Computed values

When ordered Cs0.75Li0.25F (space group Pm-3m) is calculated with optB88-vdW (remark: doubtful: the cell and its end members may not have kept one structure), the LiF–CsF mixing energy (Fm-3m endmembers as reference) is 293.1 meV atom⁻¹.
When Ca2NiCd (space group Cmcm) is calculated with r2SCAN, for the best-conducting or the mean polarisation, the Epl of the lowest plasmon mode (best-conducting or average polarization) is 9.18 eV.
When alpha-gallium mononitride (-2.25% biaxial strain in the (0001) plane, other dimensions held) is calculated with DFT (PBEsol) (remark: doubtful), the direction-averaged in-plane stress σip (positive for tension) is -11.78 GPa.
We ran EAM (force field) on L12 AgCu3 (+2% biaxial strain in the (001) plane) and found that its strain energy per atom is 3.565 meV atom⁻¹ and its direction-averaged in-plane stress σip (positive for tension) is 1.979 GPa.
When Rb2AgBiCl6 (rubidium silver bismuth chloride) (space group Fm-3m) is calculated with SCAN, the harmonic mean of the directional hole effective masses is 0.400 m₀.
We ran DFT (r2SCAN) on Ge5IrLi10O18 (space group C2) and found that its crystal density is 4.88 g/cc, its cohesive energy of the solid is 4.65 eV/atom and its electronic DOS g(EF) is 0.199 per eV per atom.
When NaAgY2S4 (space group Imma) is calculated with DFT (r2SCAN), the crystal density is 4.12 g/cc, the energy relative to competing phases is 21 meV atom⁻¹ and the cohesive energy of the solid is 4.83 eV/atom.
When Ge2O6Si (space group C2) is calculated with r2SCANh, the theoretical direct band gap is 5.96 eV and the crystal density is 3.78 g/cc.
We ran DFT (r2SCAN) on CHfNTi (space group P4/mmm) and found that its cell volume per atom is 11.0 Å^3/atom.
We ran DFT (PBE) on P-AlCTi3 and found that its formation energy per atom is -0.62 eV/atom.
We ran MACE-MPA-0 (machine-learned potential) on Au5Ba (space group P6/mmm) and found that its cell volume per atom is 23.0 Å^3/atom. Experiment gives it a volume of 21.23 Å³/atom (diffraction).
We ran DD-RSH-CAM with spin-orbit coupling on chalcopyrite zinc tin diphosphide (space group I-42d) and found that its theoretical energy by which the lowest direct gap exceeds the band gap with the DD-RSH-CAM functional is 0.00 eV.